compound, symmetry, theory, result, measured
ordered CdTe0.75Se0.25, #8, GGA-PBEsol, direction-averaged CLTE at 300 K 3.513 ppm/K; Grüneisen γ(300 K) 0.370; heat capacity at constant pressure (300 K) 48.64 J/(mol K); entropy at 298.15 K 93.84 J/(mol K), -
MgAgSb, F-43m, GGA-PBEsol, direction-averaged CLTE at 300 K 16.17 ppm/K; Grüneisen γ(300 K) 1.844; heat capacity at constant pressure (300 K) 74.31 J/(mol K); entropy at 298.15 K 118.14 J/(mol K), "linear thermal expansion coefficient = 21 10⁻⁶/K (300 to 693 K, high-temperature powder X-ray diffraction)"
α-calcium metal (Ca), -, GGA-PBEsol, direction-averaged CLTE at 300 K 20.11 ppm/K; Grüneisen γ(300 K) 1.055; heat capacity at constant pressure (300 K) 25.60 J/(mol K); entropy at 298.15 K 42.30 J/(mol K), "linear thermal expansion coefficient = 22 10⁻⁶/K (α (A1), 273 to 373 K), Grüneisen parameter = 1.2, heat capacity = 25.94 J/(mol K) (300 K), standard entropy = 41.66 J/(mol K) (298 K)"
akimotoite (magnesium metasilicate) (MgSiO3), -, GGA-PBEsol, direction-averaged CLTE at 300 K 6.564 ppm/K; α⊥c(300 K) 5.620 ppm/K; c-axis coefficient of thermal expansion (CTE) at 300 K 8.453 ppm/K; Grüneisen γ(300 K) 1.308; heat capacity at constant pressure (300 K) 80.50 J/(mol K); entropy at 298.15 K 54.70 J/(mol K), "linear thermal expansion coefficient = 8.13 10⁻⁶/K (298 to 876 K, X-ray cell volumes), linear thermal expansion coefficient = 10 10⁻⁶/K (ilmenite, along c, 298 to 876 K), heat capacity = 78 J/(mol K) (ilmenite, 300 K), standard entropy = 54.013 J/(mol K) (akimotoite, 298 K); MgSiO3 (orthorhombic): Grüneisen parameter = 0.926 (298 K, from measured expansion, bulk modulus and heat capacity)"